{"formula": "CuFeS2", "sg": "I-42d", "xc": "optB88-vdW", "theoretical bandgap [eV]": 0.0, "experimental value": "band gap = 0.53 eV"}
{"formula": "Be4TeSe3", "sg": "I-42m", "xc": "HSE06 hybrid DFT", "theoretical bandgap [eV]": 3.1}
{"formula": "AgCuSr4N2", "sg": "Amm2", "xc": "HSE06 hybrid DFT", "theoretical bandgap [eV]": 0.0}
{"formula": "Ni4MgO8", "sg": "R-3m", "xc": "r²SCAN+U", "theoretical bandgap [eV]": 0.8}
{"formula": "Be2N3H3B2F4", "sg": "P3", "xc": "r²SCAN+rVV10", "theoretical bandgap [eV]": 3.0}
{"formula": "TlHCl4", "sg": "C2/c", "xc": "HSE06 hybrid DFT", "theoretical bandgap [eV]": 3.4}
{"formula": "MgBaCO3F2", "sg": "P63/m", "xc": "HSE03", "theoretical bandgap [eV]": 7.5}
{"formula": "PdAu3", "sg": "Pmm2", "xc": "HSE06 hybrid DFT", "theoretical bandgap [eV]": 0.0}
{"formula": "RbAlS3", "sg": "Cc", "xc": "HSE06 hybrid DFT", "theoretical bandgap [eV]": 3.5}
{"formula": "K4AmF10", "sg": "C2/m", "xc": "HSE06 hybrid DFT", "theoretical bandgap [eV]": 2.5}
{"formula": "Mg3HgTe4", "sg": "P-43m", "case": "at 6 GPa", "xc": "HSE06 hybrid DFT", "theoretical bandgap [eV]": 2.2}
{"formula": "Ag2YSbSe4", "sg": "P2/m", "xc": "HSE06 hybrid DFT", "theoretical bandgap [eV]": 0.4}